Calculated properties

At the PBEsol level, YAlN2 (P3m1) shows a C13 of 113.5 GPa, a C33 of 205.5 GPa, a C44 of 35.03 GPa, a Hill-averaged Poisson ratio of 0.360, an aggregate compressional wave velocity VP of 6.788 km s⁻¹ and an aggregate shear-wave velocity VS of 3.179 km s⁻¹.

At the r²SCAN level, MnCu3Be4 (Im-3m) shows a V/N of 9.8 Å³/atom.

At the r²SCAN level, the sodium palladium phosphide NaPdP (P4/mmm) shows a magnetic moment per atom of 0.00 μ_B/atom.

At the PBEsol level, the sodium bismuth fluoride NaBiF6 (Fm-3m) shows a low-frequency dielectric constant of 3.8.

According to HSE06, the sodium chloride NaCl has a calculated smallest valence-to-conduction band gap at the same k-point of 6.609 eV. In experiments on NaCl (Fm-3m), the band gap is 8.97 eV.

At the PBE level, PtPdGeSi (P21/m) (+1% biaxial strain in the (001) plane) shows a V/N of 16.1 Å³/atom.

According to PBE, BaNi2(AsO4)2 (R-3) has a V/N of 13.5 Å³/atom. Experiment gives BaNi2(AsO4)2 (R-3) a volume of 12.82 Å³/atom (diffraction).

According to r²SCAN, LaGdRh2Sn4 intermetallic (Amm2) has a ρ of 8.34 g/cm3, a cohesive energy Ec of 4.74 eV per atom and a Fermi-level density of states of 0.45 per eV per atom.